compound & symmetry & system & theory & atomic volume [Å3/atom] & lab value \\
\hline
Al$_{3}$GaP$_{2}$As$_{2}$ & Fmm2 & - & PET-MAD-S 1.6+D3(BJ) (machine-learned potential) & 21.3 & - \\
AlBNP & P3m1 & -1.5% strain applied along the [1$\bar{1}$00] axis & PET-MAD-S 1.6+D3(BJ) (machine-learned potential) & 11.2 & - \\
LuOs$_{3}$B$_{2}$ & P6/mmm & - & r²SCAN & 13.1 & volume 13.16 Å³/atom (diffraction) \\
InI & Cmcm & - & GGA-PBE & 38.2 & volume 37.35 Å³/atom (diffraction) \\
B$_{2}$NAs & P3m1 & - & LDA & 9.4 & - \\
Mo & Im$\bar{3}$m & at p = 7.5 GPa & GGA-PBEsol & 14.9 & Mo (Im-3m) at ambient pressure: volume 15.59 Å³/atom (diffraction) \\
Ni4Sb2O9 & Cc & - & r2SCAN+U & 10.6 & - \\
Cs$_{2}$GeSbAs & C2/m & - & r2SCAN+rVV10 & 39.5 & - \\
CuInP2Se6 & P-31c & - & SevenNet-l3i5+D3(BJ) (machine-learned potential) & 22.4 & - \\
ScNbSnB$_{2}$ & Amm2 & - & r²SCAN & 14.7 & - \\
LuZr$_{2}$Si$_{2}$ & P4/mbm & - & r²SCAN & 19.4 & - \\
TiB & Pnma & - & r²SCAN & 10.6 & volume 10.67 Å³/atom (diffraction) \\